{"compound": "orthorhombic gallium ferrite", "space_group": "#33", "method": "r2SCAN+U", "largest atomic moment [μB]": 3.88, "magnetisation [T]": 0.00, "lead of parallel spins over the best other order [meV per magnetic atom]": -163, "measured": "ordered moment = 3.9 μB (Pc2_1n, for Fe, Fe1 site), saturation moment per atom = 0.09 μB (orthorhombic Pc2_1n, ceramic, 5 K, vibrating sample magnetometry)"}
{"compound": "NbRuRhGa", "space_group": "I-4m2", "method": "r2SCAN meta-GGA", "mean interband ε2 from 800 to 2500 nm": 13}
{"compound": "orthorhombic Ba₂Au₃In₅", "space_group": "#72", "method": "r2SCAN meta-GGA", "resistivity times mean free path along worst axis [×10⁻¹⁶ Ω m²]": 28.1}
{"compound": "Fe5Ir6Ga", "space_group": "Cmmm", "method": "r2SCAN meta-GGA", "states at Fermi level with spin-orbit coupling [per eV per atom]": 0.30}
{"compound": "orthorhombic perovskite silver niobate", "space_group": "#57", "method": "r2SCAN shifted to the HSE06 gap", "refractive index at long wavelengths": 2.36, "electronic permittivity": 5.55, "refractive index at 589 nm": 2.46, "birefringence at long wavelengths": 0.082, "birefringence at 589 nm": 0.104, "Abbe number": 16}
{"compound": "orthorhombic Ag₂GeS₃", "space_group": "#36", "system": "on the r2SCAN structure", "method": "LC-ωPBE", "theoretical least direct gap [eV]": 6.63, "measured": "smallest direct gap = 2.13 eV (powder, UV-vis diffuse reflectance)"}
{"compound": "triclinic C₁₁H₁₄N₃O₅P", "space_group": "#2", "method": "r2SCAN+rVV10", "electron effective mass [m_e]": 29.00}
{"compound": "Ga2TeSe", "space_group": "R3m", "method": "mBEEF", "electron effective mass [m_e]": 0.15}
{"compound": "hexagonal Ca₆GaN₅", "space_group": "#193", "system": "substitutional Pr impurity at the Ca site", "method": "r2SCAN with HSE06 band edges", "remark": "4f levels left out", "transition level above valence band (+1/0) [eV]": 1.60, "transition level below conduction band (+1/0) [eV]": 0.03}
{"compound": "tetragonal CaLa₂Se₄", "space_group": "#122", "method": "r2SCAN and r2SCAN+rVV10", "refractive indices for light polarised (across c)": 2.760, "refractive indices for light polarised (along c)": 2.777}
{"compound": "BaCuMgSe3", "space_group": "Cmcm", "method": "r2SCAN meta-GGA", "reflectance (450 nm) [%]": 17, "reflectance (550 nm) [%]": 13, "reflectance (633 nm) [%]": 8, "reflectance (650 nm) [%]": 8}
{"compound": "trigonal SrNpIrO₆", "space_group": "#163", "method": "r2SCAN+U", "field gradient Vzz (Sr) [×10²¹ V/m²]": -6.35, "field gradient's asymmetry (Sr)": 0.30, "quadrupole coupling size (Sr) [MHz]": 46.8, "highest NQR line (Sr) [MHz]": 7.75, "field gradient Vzz (O) [×10²¹ V/m²]": 8.13, "field gradient's asymmetry (O)": 0.62}
{"compound": "cubic barium fluoride", "method": "optB88-vdW", "elastic constant C33 [GPa]": 92.1, "elastic constant C44 [GPa]": 24.8, "elastic constant C66 [GPa]": 24.8, "measured": "C44 = 26 GPa (300 K)"}
{"compound": "orthorhombic Cr₅Mn", "space_group": "#65", "method": "r2SCAN meta-GGA", "remark": "metallic, and in good metals electrons carry most of the heat", "bulk over shear modulus": 0.91, "longitudinal sound speed [km/s]": 5.39, "transverse sound speed [km/s]": 3.60, "mean sound speed [km/s]": 3.94, "Debye temperature [K]": 494, "minimum lattice thermal conductivity [W/(m K)]": 1.2}
{"compound": "hexagonal VRh₃", "space_group": "#194", "method": "r2SCAN+rVV10", "formation energy [eV/atom]": -0.4}
{"compound": "LiSc(CO3)2", "space_group": "R-3", "method": "r2SCAN meta-GGA", "electron effective mass [m_e]": 2.30}